- Fe2Mn3O12Ti3 in P1: r2SCAN+U formation energy -2.53 eV/atom
- Bi2SeTe3Tl2 in Cm: PBE formation energy -0.34 eV/atom
- Br6KV in C2/c: r2SCAN+rVV10 formation energy -1.06 eV/atom
- K2As3 in Fmmm: r2SCAN formation energy -0.54 eV/atom
- NaO4Pd3 in Pm-3n: r2SCAN formation energy -0.89 eV/atom
- Fe6Ge6Nb in P6/mmm: PBE formation energy -0.18 eV/atom
- CdCN2 in R-3m: r2SCAN+rVV10 formation energy -0.05 eV/atom
- ordered Sr0.75Ca0.25F2 in Pm-3m: r2SCAN formation energy -4.23 eV/atom
- Ga3Al2N4As in R3m: r2SCAN+SOC (remark: doubtful: it includes the strain energy of another functional's geometry) formation energy -0.71 eV/atom
- Ca2Hg2Te in R-3m: r2SCAN formation energy -0.97 eV/atom
- B2Rh2Y in Fddd: r2SCAN formation energy -0.76 eV/atom
- TiNbCN in P4/mmm: r2SCAN formation energy -1.21 eV/atom
- Cl2SnZr in P-3m1: r2SCAN+rVV10 formation energy -1.42 eV/atom
- ordered Sn0.5Ge0.5Br2 in Pnna: r2SCAN+rVV10 formation energy -0.63 eV/atom
- Ti2S3Se, sheet: PBEsol formation energy -1.32 eV/atom
- V2GaB in Cmcm: r2SCAN formation energy -0.46 eV/atom
- Si in Im-3m: r2SCAN formation energy 0.27 eV/atom
- Ti3VGa4 in P4/mmm: PBE formation energy -0.40 eV/atom
- tetragonal YC2 in I4/mmm: PBE formation energy -0.21 eV/atom [experimental value: formation enthalpy = -26 kcal/mol (298.15 K)]
- BePtTh in P2_13: r2SCAN formation energy -0.77 eV/atom
- N4NbTiZr2 in P-6m2: r2SCAN formation energy -1.69 eV/atom
- CaF6Hf in P3: r2SCAN formation energy -4.08 eV/atom
- 3R-CaSi2 in R-3m: PBEsol formation energy -0.42 eV/atom [experimental value: CaSi2 (6-layer polytype, R-3m): formation enthalpy = -0.3918 eV/atom (powder, 298 K, Knudsen effusion mass spectrometry and microbalance)]
- O4Tl3V in I-43m: r2SCAN+rVV10 formation energy -1.61 eV/atom
- F6MoRh in R-3: r2SCAN+U formation energy -2.30 eV/atom
- B2S2Zr3 in P-6m2: r2SCAN formation energy -1.48 eV/atom
- zircon-type HfO4Si: PBE (remark: doubtful: it includes the strain energy of another functional's geometry) formation energy -3.17 eV/atom [experimental value: formation enthalpy = -2050.6 kJ/mol, or -3.5422 eV/atom (hafnon (zircon structure), 298 K, drop solution calorimetry)]
- HgI2 in Cmc2_1: HSE06+D3 formation energy -0.34 eV/atom [experimental value: formation enthalpy = -102.9 kJ/mol (yellow, 298 K)]
- N2Nb3 in R-3m: PBEsol (remark: doubtful: it includes the strain energy of another functional's geometry) formation energy -1.03 eV/atom
- D019 ZrNi3 in P63/mmc: PET-OMat-S (machine-learned potential) formation energy -0.47 eV/atom
- Cl6MnNa2 in R-3: r2SCAN formation energy -1.56 eV/atom
- Br2ClZr in C2/m: optB86b-vdW formation energy -1.57 eV/atom